Computed values

monoclinic SrAgRu2O8 (C2/m) by r²SCAN → net magnetization 0.2 Bohr magnetons per atom
SrGa2Sn2 (I4/mmm) by r²SCAN (remark: metallic, and in good metals electrons carry most of the heat) → bulk modulus divided by modulus of rigidity 4.61, P-wave velocity V_P 3.28 km s⁻¹, transverse acoustic velocity 1.34 km s⁻¹, Debye velocity 1.52 km s⁻¹, Debye temperature θ_D 153 K, κ_ph,min 0.38 W/(m K)
cubic YSe (Fm-3m), cell parameters taken from YS by r²SCAN → density of states within about 0.2 eV of the Fermi energy 0.415 states/eV per atom, mean carrier speed at the Fermi energy 9.825 10⁵ m/s, shear modulus (VRH average) 51.86 GPa, Young's modulus (Voigt–Reuss–Hill average) 138.6 GPa, C11 353.1 GPa, C12 35.01 GPa
Al2BiSb (I-42d) by r2SCAN+rVV10 → DOS effective mass m_d* of the conduction band 0.075 m0, N_c at 300 K 5.2e+17 per cm³, ΔE to next CB 0.12 eV, hole effective mass m_h* 0.36 m0, hole density-of-states effective mass 1.1 m0, valence band effective density of states N_v at 300 K 2.8e+19 per cm³
Al0.78La0.12Sr0.1Ox glass by r2SCAN+rVV10 (remark: a learned potential made the glass; this method failed its lab check; its conductivities tend to be low) → Allen-Feldman thermal conductivity at 100 K 0.446 W/(m K), Allen-Feldman thermal conductivity at 150 K 0.667 W/(m K), Allen-Feldman thermal conductivity at 200 K 0.831 W/(m K), Allen-Feldman thermal conductivity at 250 K 0.951 W/(m K), Allen-Feldman thermal conductivity at 400 K 1.15 W/(m K), Allen-Feldman thermal conductivity at 500 K 1.21 W/(m K)
tetragonal Ti2NbCu (P4/mmm) by r²SCAN → net magnetization 0.0 Bohr magnetons per atom
monoclinic Ba2NbF8 (Cm) by r²SCAN → net magnetization 0.0 Bohr magnetons per atom
rhombohedral K2CuAl3F12 (R-3m) by r²SCAN → principal component of the electric field gradient at the potassium site -0.182 ×10²¹ V/m², asymmetry parameter η of the K EFG tensor 0.00, size of the K NMR quadrupolar coupling C_Q 0.265 MHz, highest ν_NQR(K) 0.133 MHz, principal component of the electric field gradient at the copper site 4.66 ×10²¹ V/m², asymmetry parameter η of the Cu EFG tensor 0.00
YAgTe2 (P-3m1) by r²SCAN → volume 29 Å3/atom
tetragonal K5AgO2S (P4/mmm), strontium atom occupying a silver lattice site by r2SCAN+rVV10 with HSE06 band edges → number of unpaired electrons in the +1 charge state 0.00, number of unpaired electrons in the 0 charge state 1
tetragonal Cs3CoBr5(100) surface (I4/mcm), top layer Cs, then 2 Br, from the bulk band edges by r2SCAN+U+rVV10 → CBM depth below vacuum 2.8 eV
tetragonal AgCuAl2Se4 (I-42m) by r²SCAN → maximum phonon frequency 408 cm^-1, highest zone-center longitudinal optical phonon frequency 407 cm^-1, average phonon wavenumber 176 cm^-1, Debye characteristic temperature from the first moment of the phonon spectrum 339 K, width of the largest phonon bandgap 97 cm^-1, ZPVE 32.8 meV per atom
tetragonal TbIr2Si2(001) surface (I4/mmm), top layer Si, then 2 Ir by r²SCAN → work function φ 4.7 eV
triclinic Ca5Ti2N6 (P-1) by r²SCAN → shear modulus G 45.8 GPa, Young's modulus E 118 GPa, ν 0.29, crystallographic density D_x 3.24 g/cm3, bulk modulus 93.7 GPa, A^U 1.2
orthorhombic KAg2ZnF5 (Immm) by r²SCAN → conduction-band effective mass along c 0.46 m0, m_e*[100] 0.54 m0, m_e*[010] 0.54 m0
I4/mmm MoSi2(001) on Cmmm Nb5B6(010) by r2SCAN+rVV10 → ideal work of separation 4.58 J/m2, smallest cross-interface atomic separation 2.32 Å, contact potential difference (CPD) 0.52 eV
orthorhombic Bi2GeO5 (Cmc2_1), wavelength: 355, thickness: 2000, diameter: 80, bias: 5, gap: HSE06, bands: semilocal, shift: -0.45 by HSE06, with r2SCAN's spin-orbit correction and a shift set by hand (remark: with an input set by hand) → computed absorber energy bandgap (E_g) in the photodiode 3.16 eV
tetragonal ordered CdSe0.5Te0.5 (P4/nmm) by HSE → density of states within about 0.2 eV of the Fermi energy 0.129 states/eV per atom
2H-WS2 (P6_3/mmc), complex formed by a tungsten vacancy defect and a molybdenum atom occupying a tungsten lattice site by r²SCAN (remark: Mo_W–v_W(-3) may not be converged) → (−2/−3) CTL above the VBM 1.15 eV
MnFe4 (I4/m) by r²SCAN → ε″ (interband, 0.5 eV) 42, ε″ (interband, 0.75 eV) 29, ε″ (interband, 1 eV) 28, ε″ (interband, 1.25 eV) 20, ε″ (interband, 1.5 eV) 16, ε″ (interband, 2 eV) 15
CuHg2AlSe4 (I-4), V on Cu's site by r2SCAN+rVV10 with HSE06 band edges (remark: further charges may be stable) → number of unpaired electrons in the +2 charge state 2, number of unpaired electrons in the +1 charge state 3
C4H2KN3O (P21/c) by r2SCAN+rVV10 → vibrational free energy F_vib at T = 50 K 154 meV per atom, vibrational free energy F_vib at T = 100 K 152 meV per atom, vibrational free energy F_vib at T = 200 K 143 meV per atom, vibrational free energy F_vib at T = 298 K 128 meV per atom, vibrational free energy F_vib at T = 600 K 56 meV per atom, vibrational free energy F_vib at T = 1000 K -83 meV per atom
crystalline Zr3TiN4/Al2O3 interface, with 7 interfacial O atoms per nm² by r²SCAN (remark: a learned potential made the glass) → separated-electrode WF 5.186 eV
Na5Ho4Si4O16F (I-4) by r²SCAN → Frohlich constant for electrons 2.82, binding energy of the electron polaron 167 meV, electron-polaron mass m_pol 0.89 m0, hole Fröhlich coupling constant 10.5, effective longitudinal optical phonon frequency 57 meV
orthorhombic FeNi5Al2 (Pbam) by r²SCAN → plasma frequency 3.27 eV, root-mean-square Fermi velocity 3.20 ×10⁵ m/s, ρ·λ 18.4 ×10⁻¹⁶ Ω m², minimum plasma frequency 3.17 eV, maximum plasma frequency 3.44 eV, ρλ product along the best axis 15.6 ×10⁻¹⁶ Ω m²
orthorhombic InS (Pnnm) by HSEsol → computed E_gap 2.0 eV; vs expt.: band gap = 1.9 eV (single crystal, 300 K, optical measurements)
rhombohedral Zn3TeO6 (R3) by r²SCAN → net magnetization 0.0 Bohr magnetons per atom
YZrNi4Ga2 (P-6m2) by r2SCAN+rVV10 → formation energy -0.6 eV per atom
monoclinic V2S5 (P2_1/m), (001) biaxial strain, ε = +1% by r2SCAN+D3(BJ) → lattice constant a 7.592 Å, b lattice parameter 4.508 Å, unit-cell parameter c 8.304 Å, crystallographic density D_x 3.066 g/cm3, mean NN distance 2.153 Å, minimum distance from V to its nearest neighbors 2.026 Å; vs expt.: unstrained V2S5 (phase not stated): density = 3 g/cm³ (288 to 298 K)
monoclinic Mg3H5F (P2/m) by r²SCAN → formation energy -0.8 eV per atom
4H-SiC (P63mc), C on Si's site next to a vacancy of Si by r²SCAN (remark: C_Si–v_Si can rearrange into a lower defect; v_Si can rearrange into a lower defect) → E_bind (energy cost of separating the pair) for C(Si)^0 + Vac(Si)^0 → (C(Si)–Vac(Si))^0 0.38 eV, E_bind (energy cost of separating the pair) for C(Si)^0 + Vac(Si)^-1 → (C(Si)–Vac(Si))^-1 0.27 eV, E_bind (energy cost of separating the pair) for C(Si)^0 + Vac(Si)^-2 → (C(Si)–Vac(Si))^-2 0.29 eV, E_bind (energy cost of separating the pair) for C(Si)^0 + Vac(Si)^-3 → (C(Si)–Vac(Si))^-3 0.24 eV
monoclinic Na2SrCeTe4 (P2/m) by r2SCAN+rVV10 → CBM effective mass 30.00 m0